Calculated properties

In₅Bi₃S₁₂ (C2/m) was studied in HSE06 + SOC, where its undoped Seebeck coefficient with scattering by density of states (900 K) equals -912 μV/K.
Within r2SCAN, Sn₁₂Au₄Ca (Im3̄) is found to have a nearest neighbours (Au–Sn) of 2.75 Å and a nearest neighbours (Ca–Sn) of 3.67 Å.
Sc₂GeP (R3̄m) was studied in r2SCAN, where its permittivity at 633 nm (ε1) equals 5.8 and its permittivity at 633 nm (ε2) equals 19.
Within r2SCAN, CoPuBC (P4/nmm) is found to have an interband ε2 (0.5 eV) of 49, an interband ε2 (0.75 eV) of 37, an interband ε2 (1 eV) of 33, an interband ε2 (1.25 eV) of 30, an interband ε2 (1.5 eV) of 27 and an interband ε2 (2 eV) of 21.
C₁₃H₁₃BrO₃ (Cc) was studied in r²SCAN+rVV10, where its electron density of states mass equals 4.4 m_e, its effective density of conduction states at 300 K equals 2.3e+20 per cm³, its distance to the next conduction band equals 0.02 eV, its hole mass equals 19 m_e, its hole density of states mass equals 12 m_e and its effective density of valence states at 300 K equals 1e+21 per cm³.
SnRh₄ZrMg₂ (P4/mmm) was studied in r2SCAN, where its electrons per atom (filled shells, Sn 5p) equals 3.0 and its band centre from the Fermi level (filled shells, Sn 5p) equals -4.26 eV.
As measured, HfO2 (P21/c) has a volume of 11.53 Å³/atom (diffraction). Within r²SCAN0, HfO₂ (P4̄3m) (no spin) is found to have a volume of 10.8 Å³ per atom.
Within HSE06+D3, ThTe₃ (P2₁/m) is found to have a calculated band gap of 0.67 eV.